Computed values

| compound | symmetry | system | theory | remark | result | experimental value |
|---|---|---|---|---|---|---|
| TaW | Cmmm | - | r2SCAN | - | imaginary dielectric function ε_2 (interband only) at 0.5 eV 38; imaginary dielectric function ε_2 (interband only) at 0.75 eV 20; imaginary dielectric function ε_2 (interband only) at 1 eV 16; imaginary dielectric function ε_2 (interband only) at 1.25 eV 16; imaginary dielectric function ε_2 (interband only) at 1.5 eV 20; imaginary dielectric function ε_2 (interband only) at 2 eV 22 | - |
| Ag₂HgGeSe₃S | Cm | - | r2SCAN+rVV10 | - | ΔH_f -0.23 eV atom⁻¹ | - |
| RbTlGa2F8 | I-4 | - | HSE06 | - | calculated minimum vertical gap between the valence and conduction bands 6.32 eV; calculated electronic band gap E_g with SOC included 6.09 eV; calculated minimum direct band gap with spin-orbit coupling 6.19 eV | - |
| ZnBeGe₂N₄ | Pmn2₁ | - | HSE06 | - | n-type DOS effective mass m_d* at the HSE06 level 0.28 m0; HSE06 Fermi surface complexity factor for electrons 1; HSE06 electron effective mass along the lightest direction 0.25 m0; HSE06 electron effective mass along the heaviest direction 0.32 m0; smallest HSE06-calculated vertical energy difference between the electron band and the next band near the CB edge 1.55 eV; assured electron Fermi-surface complexity factor N_v*K* at the HSE06 level 1 | - |
| AlCrMoO₆ | P4₂nm | - | r2SCAN+U | - | effective hole mass parallel to the ab plane 1.7 m0; effective mass of holes in the c direction 35 m0 | - |
| TaPd2 | I4/mmm | - | LDA | - | average DOS within approximately ±0.2 eV of the Fermi level 0.547 states/eV per atom; mean Fermi velocity ⟨v_F⟩ 3.879 10⁵ m/s | - |
| a-Si₀.₆Al₀.₄O₀.₇₂N₀.₇₂/GaAs | - | - | r2SCAN | a learned potential made the glass; this method failed its lab check | mass density of the insulator 2.559 g/cm^3; electronic dielectric constant of the gate insulator 2.982 | - |
| VMo5 | Cmmm | - | HSE06 | - | calculated energy band gap 0.00 eV | - |
| Bi₂OS₂ (001) [P4/nmm]/La₃TaO₇ (100) [Cmcm] heterointerface | - | - | r2SCAN+rVV10 with HSE06 band edges | - | valence band step from the substrate to the film -0.348 eV; conduction band step from the substrate to the film -4.34 eV | - |
| Ba₂SrPt₄Sb₃ | P-4m2 | - | r2SCAN+rVV10 | - | mean Bader effective charge Q_B of Ba 1.30 e; mean Bader effective charge Q_B of Sr 1.29 e; mean Bader effective charge Q_B of Pt -1.06 e; mean Bader effective charge Q_B of Sb 0.12 e | - |
| Ba₂LaBiO₆ | I4/m | - | r2SCAN shifted to the HSE06 gap | - | RI (long-wavelength limit) 2.03; electronic contribution to the dielectric constant 4.14; n at 589 nm 2.09; long-wavelength birefringence 0.039; refractive-index anisotropy at 589 nm 0.043; Abbe's number 25 | - |
| chalcopyrite AgAlSe₂ | I-42d | +1% [001] uniaxial strain | MS0 | - | atomic volume 24.6 Å³ per atom | unstrained AgAlSe2 (I-42d): volume 23.83 Å³/atom (diffraction) |
| Ba₄CaSb₃O₁₂ | Im-3m | - | r2SCAN | - | G-modulus 82 GPa; Young's modulus E 204 GPa | - |
| Sc4BBrCl4 | C2/m | neutral B-on-Cl antisite (4-fold site), 30-atom cell | HSE06 | - | average DOS within approximately ±0.4 eV of the Fermi level 0.251 states/eV per atom | - |
| HfZr₃CN₃ | Pm-3m | - | HSE06 | - | frequency of the lowest Γ-point optical mode (negative values denote imaginary frequencies) 170.5 cm⁻¹ | - |
| TlCuF5 | C2/c | - | HSE06 | - | magnitude of the largest Cu magnetic moment within atomic spheres 0.83 μB | - |
| 1L-α-In₂Se₃ (tetrahedral In down)/In (101) | - | - | r2SCAN+rVV10 | - | unrelaxed W_sep 0.333 J/m2; out-of-plane spacing between the 2D layer and the electrode 3.287 Å; contact work function 3.957 eV; vacuum-level shift ΔE_vac upon sheet adsorption 1.564 eV | - |
| R-3c LaCuO3(10-14) on Pm-3m SrTiO3(110) | - | - | r2SCAN+rVV10 | this method failed a lab check: work of separation | separation work 2.84 J/m2 | - |
| LaCuPBr | R-3m | - | HSE06 | - | calculated energy band gap 1.43 eV | - |
| La₅In₂Ge | Pbam | - | r2SCAN | - | minimum lanthanum–germanium bond distance d_min 3.09 Å; La–La nearest-neighbor distance 3.10 Å; minimum lanthanum–indium bond distance d_min 3.33 Å | - |
| FeNi₁₂Cu₃ | P4/mmm | - | r2SCAN + spin-orbit coupling | - | μ₀M_spin 0.71 T | - |
| BeInAlSe₄ | I-4 | - | r2SCAN | - | average high-frequency dielectric constant 6.063; static refractive index n(0) averaged over directions 2.462 | - |
| TiNb₂C₃(01-12) surface | P-3m1 | - | r2SCAN | - | electron work function 3.65 eV | - |
| Al₄Pu₄O₁₁ | Pm | - | r2SCAN shifted to the HSE06 gap | - | RI (long-wavelength limit) 2.73; electronic contribution to the dielectric constant 7.44; n at 589 nm 1.40; long-wavelength birefringence 0.162; refractive-index anisotropy at 589 nm 1.089; direct absorption edge (α = 1 μm⁻¹) 1.25 eV | - |
| GeSe₂ | Fdd2 | +1.8% shear, axes [100] and [010] | r2SCAN | - | average nearest-neighbor distance ⟨d_NN⟩ 2.368 Å; min. Ge–1NN distance 2.361 Å; longest Ge bond length in the first coordination shell 2.382 Å | - |
| ScMg₃Rh₄ | R-3m | - | r2SCAN | - | Re(ε) at 633 nm -4.7; imaginary relative permittivity (2nk) at 633 nm 14 | - |
| Pt₃SSe₅ | P31m | uniaxial [11-20] strain of +1.5%, laterally clamped | r2SCAN+D3(BJ) | - | average nearest-neighbor distance ⟨d_NN⟩ 2.471 Å; min. S–1NN distance 2.418 Å; longest S bond length in the first coordination shell 2.428 Å | - |
| half-Heusler MnPdSb | - | - | r2SCAN | - | imaginary dielectric function ε_2 (interband only) at 0.5 eV 19; imaginary dielectric function ε_2 (interband only) at 0.75 eV 21; imaginary dielectric function ε_2 (interband only) at 1 eV 7.2; imaginary dielectric function ε_2 (interband only) at 1.25 eV 3.5; imaginary dielectric function ε_2 (interband only) at 1.5 eV 3.1; imaginary dielectric function ε_2 (interband only) at 2 eV 5.8 | - |
| C15 ZrFe2 | Fd-3m | (110) surface, ending in half a plane of Fe over ZrFe | r2SCAN | - | Fe magnetic moment (topmost sites, within atomic spheres) 2.94 μB; Zr magnetic moment (topmost sites, within atomic spheres) 0.75 μB | - |
| Ca₂Nb₂O₇ | Cmc2₁ | p-type conduction | r2SCAN + spin-orbit coupling | - | thermoelectric power (TEP) at 300 K with doping of 1e+18 per cubic centimetre 681 uV/K; thermoelectric power (TEP) at 300 K with doping of 1e+19 per cubic centimetre 483 uV/K; thermoelectric power (TEP) at 300 K with doping of 1e+20 per cubic centimetre 286 uV/K; thermoelectric power (TEP) at 300 K with doping of 1e+21 per cubic centimetre 94 uV/K | - |
| Bi₂Si₃O₉ | P6₃/m | P_{Si}, under the most favorable growth conditions for the defect | r2SCAN with HSE06 band edges | - | charge-state +1 formation energy (E_F at the VB maximum) -2.12 eV; charge-state 0 formation energy (E_F at the VB maximum) 1.82 eV; charge-state -1 formation energy (E_F at the VB maximum) 6.80 eV | - |
| Ag2ZnGeTe4 | Pc | temperature: 900, bands: hse06, carriers: holes, doping: 19 | strained cells' levels (r2SCAN, without spin-orbit coupling) | - | hole deformation potential 2.9 eV | - |